When LiMgBO3 (P63/m, no. 176) is calculated with r2SCAN (remark: without LO-TO splitting), the ω_max(Γ) is 1246 1/cm.

Measurements on RuO2 (P42/mnm) find a resistivity of 35 μΩ cm (rutile, single crystal, 295 K). We ran r2SCAN on RuO2 (P42/mnm, no. 136) and found that its electron-phonon resistivity at 300 K is 32.7 micro-ohm cm.

We ran PBEsol on LuF3 (P-3c1, no. 165) ([0001] axis strained by +3.6%, remaining dimensions unchanged) (remark: doubtful) and found that its conduction-band effective mass is 0.44 m0.

When CaPt2B (P6222, no. 180) is calculated with r2SCAN, the density ρ is 11.26 g cm⁻³, the decomposition energy (negative if stable) is -9 meV per atom, the cohesive energy of the solid is 5.78 eV atom⁻¹ and the density of states at the Fermi level is 0.41 per eV per atom.

We ran r2SCAN on PtSbS (P213) and found that its flat-surface solar absorptance is 53 %, its plasmonic figure of merit −ε′/ε″ at 633 nm is 0.00 and its optical reflectivity at a wavelength of 633 nm is 33 %.

We ran r²SCAN+rVV10 on KCr2O4 (P21/m, no. 11) (remark: the magnetic order is undecided) and found that its maximum local moment m_max is 2.10 μB, its μ0M is 0.64 T, its magnitude of the spin polarization at the Fermi level is 100 % and its energy by which FM order is favored over the best competing order is 0.0 meV per magnetic atom.

We ran r²SCAN, averaged at 300 K on CsGaSe2 (C2/c, no. 15) and found that its average effective mass of holes is 2.13 m0.

We ran r2SCAN on U3Si2 (P4/mbm, no. 127) and found that its volume is 21.9 Å³ per atom.

When LiPdGa2 (Fm-3m, no. 225) is calculated with isotropic Eliashberg theory in PBEsol, the superconducting critical temperature Tc from the isotropic Eliashberg equations is 0.3 K.

Experiment gives unstrained BAs (zincblende, F-43m) a band gap of 1.83 eV (single crystal, UV-Vis transmission). When cubic BAs ([111] axis strained by +4.5%, remaining dimensions unchanged) is calculated with SCAN, the theoretical E_gap is 1.31 eV.

When CsCuMnF6 (P-1) is calculated with r²SCAN+U, the maximum local moment m_max is 3.32 μB, the μ0M is 0.25 T and the energy by which FM order is favored over the best competing order is -22 meV per magnetic atom.

We ran r²SCAN+rVV10 on HgThTe4 (P4/nbm, no. 125) and found that its ΔHf is -0.64 eV atom⁻¹.

When Ti2V (P63/mmc, no. 194) is calculated with PBEsol, the theoretical E_gap is 0.00 eV.

We ran GLLB-SC on In3BP4 (P-43m, no. 215) (2 GPa) and found that its hole conductivity effective mass (directional harmonic mean) is 0.493 m0.

When CaPtAl4Si2 (P-3m1, no. 164) is calculated with PBEsol, the density ρ is 4.25 g cm⁻³ and the density of states at the Fermi level is 0.24 per eV per atom.

In experiments on ThAs (Fm-3m), the volume is 26.62 Å³/atom (diffraction). When ThAs (Fm-3m) is calculated with r2SCAN, the volume is 27.1 Å³ per atom.

Measurements on SrSe (Fm-3m) find a volume of 30.23 Å³/atom (diffraction). When rock-salt SrSe is calculated with PBE+D3, the volume is 30.7 Å³ per atom.

When TaVC (P3m1, no. 156) is calculated with r2SCAN, the density ρ is 10.92 g cm⁻³, the decomposition energy (negative if stable) is 58 meV per atom, the cohesive energy of the solid is 7.32 eV atom⁻¹ and the density of states at the Fermi level is 0.30 per eV per atom.

When RbI2Br (Pnma, no. 62) is calculated with HSE06, the theoretical E_gap is 2.73 eV.

We ran r2SCAN on Sr6CoInSi (Immm, no. 71) and found that its maximum local moment m_max is 1.83 μB, its μ0M is 0.10 T, its magnitude of the spin polarization at the Fermi level is 52 % and its energy by which FM order is favored over the best competing order is 116 meV per magnetic atom.

We ran r2SCAN on Ga2Hf5N3 (R-3m, no. 166) and found that its magnetization M is 0.00 μ_B/atom.

When LuPt (Pm-3m, no. 221) (wavelength: 633, thickness: 10) is calculated with PBEsol, the minimum principal-axis plasma energy ħω_p,min is 7.48 eV, the ratio of the second-largest to the largest principal plasma energy is 1, the optical reflectivity at a wavelength of 633 nm is 63 %, the plasmonic figure of merit −ε′/ε″ at 633 nm is 0.93, the CIELAB L* is 75 and the a* (+ red, − green) is 5.

We ran vdW-DF3-opt2 on a (2-1-13)-oriented surface of NaBiCl6 (R-3, no. 148) and found that its surface energy σ is 0.12 J m-2.

We ran MACE-MPA-0 (machine-learned potential) on cubic ReO3 (Pm-3m, no. 221) and found that its lowest optical phonon frequency at Γ (imaginary shown as negative) is 229.7 1/cm.

When 2H-SnS2 (P-3m1, no. 164) (biaxially strained by -1.5% in the (0001) plane) is calculated with LDA, the hole conductivity effective mass (directional harmonic mean) is 0.757 m0, the energy relative to the unstrained structure is 4.917 meV per atom and the average in-plane stress (σxx + σyy)/2 (tensile > 0) is -2.498 GPa.

We ran HSE06 on HfSeS (R-3m, no. 166) and found that its theoretical min. direct gap is 2.46 eV.

We ran PBEsol, quasi-harmonic to first order on CuSi4P3 (Pmm2, no. 25) and found that its orientationally averaged linear TEC α at room temperature (GGA-PBEsol) is 4.1 ppm/K, its average linear thermal expansion coefficient from 300 to 1000 K calculated with PBEsol is 5.2 ppm/K, its Grüneisen γ (PBEsol, 300 K) is 0.65 and its isochoric thermal pressure coefficient at room temperature calculated with the PBEsol functional is 1.21 MPa/K.

When PbNi3O6 (R3, no. 146) is calculated with r²SCAN+U, the volume is 10.4 Å³ per atom.

We ran r²SCAN+rVV10 on RbLuTe2 (R-3m, no. 166) and found that its volume is 35.7 Å³ per atom.

When Bi2GaTe3Cl3 (P31m, no. 157) is calculated with r²SCAN+rVV10, the ΔHf is -0.71 eV atom⁻¹.

We ran DD-r²SCANH with spin-orbit coupling on RbLi2F3 (Pnma, no. 62) and found that its theoretical E_gap is 12.85 eV.

Measurements on TlYTe2 (monoclinic) find a density of 6.7 g/cm³ (X-ray density). When TlYTe2 (I4/mcm) is calculated with r2SCAN, the density ρ is 6.31 g cm⁻³, the decomposition energy (negative if stable) is 226 meV per atom and the cohesive energy of the solid is 3.72 eV atom⁻¹.